Computed values

| compound | symmetry | case | method | remark | result | experiment |
|---|---|---|---|---|---|---|
| intermetallic AgSn2Bi | P21/m, #11 | - | PET-OMat-S (machine-learned potential) | without LO-TO splitting | highest-frequency Γ mode without LO–TO splitting 111 cm^-1 | - |
| AgPdRhF6 (silver palladium rhodium fluoride) | P42nm, #102 | - | r²SCAN | - | mean atomic volume 14.1 A^3/atom | - |
| triiron nitride | C2221, #20 | V_{N}⁰ defect, nitrogen-rich environment | r²SCAN | - | defect formation energy (no ionic relaxation) 0.82 eV; total magnetic moment change ΔM 0.2 Bohr magnetons | - |
| intermetallic Sc2ZrRu2 | Cmmm, #65 | - | r²SCAN | - | Zr quadrupolar coupling constant CQ (absolute value) 12.4 MHz; highest Zr NQR frequency 3.70 MHz; zz component of the Ru electric-field-gradient tensor in its principal axis system 4.50 ×10²¹ V/m²; EFG asymmetry parameter η at the Ru site 0.33; Ru quadrupolar coupling constant CQ (absolute value) 50.0 MHz; highest Ru NQR frequency 14.7 MHz | - |
| La2Pd4GaP3 | P-4m2 | - | r²SCAN | - | average Bader volume of La 20.7 Å3; average Bader volume of Pd 18.1 Å3; average Bader volume of Ga 14.7 Å3; average Bader volume of P 18.0 Å3 | - |
| GdBiO3 (gadolinium bismuth oxide) | R-3, #148 | - | HSE | - | calculated min. direct gap 3.89 eV | GdBiO3 (fluorite-type cubic, Fm-3m): band gap 2.25 eV (powder, UV-Vis diffuse reflectance) |
| zinc oxalate | P21/c, #14 | Cl_{O} defect, Wyck. 4e, frac. coords [0.2, 0.2, 0.82] | r²SCAN with HSE06 band edges | - | zero-phonon energy for hole capture at a centre of charge 0 3.10 eV; lattice relaxation energy for hole capture by the 0 charge state 1.19 eV; average vibrational quantum for hole capture by a center of charge 0 140 meV; classical barrier height Eb for nonradiative h⁺ capture at q = 0 0.77 eV; vertical emission energy for radiative hole capture by the 0 state 1.91 eV | - |
| Ba2TiTaO6 (barium titanium tantalum oxide) | P4/mmm, #123 | - | r²SCAN | - | elastic stiffness coefficient c33 312.3 GPa; elastic stiffness coefficient c44 108.0 GPa; VRH Poisson's ratio 0.244; polycrystalline longitudinal sound velocity 6.646 km s⁻¹; S-wave velocity of the polycrystalline material 3.865 km s⁻¹; Debye temperature from elastic constants 538.4 K | - |
| AlAsGa3N3 | Pm, #6 | - | HSE | - | mean atomic volume 13.5 A^3/atom | - |
| CaBi2F11 | Ibam | - | r²SCAN | - | optical reflectivity R at 450 nm 7 %; optical reflectivity R at 550 nm 5 %; optical reflectivity R at 633 nm 3 %; optical reflectivity R at 650 nm 3 % | - |
| K6AlO3 (potassium aluminum oxide) | P-1, #2 | - | r²SCAN | - | calculated density 1.42 g/cm^3; formation energy with respect to competing phases 40 meV atom⁻¹; cohesive energy 3.20 eV per atom; DOS at EF 0.29 per eV per atom | - |
| Cu3S2Te2V | Cmm2, #35 | 600 K | r²SCAN | - | a-axis phonon thermal conductivity κph 3.8 W/m·K; κL,b 3.4 W/m·K; c-axis lattice thermal conductivity 3.3 W/m·K | - |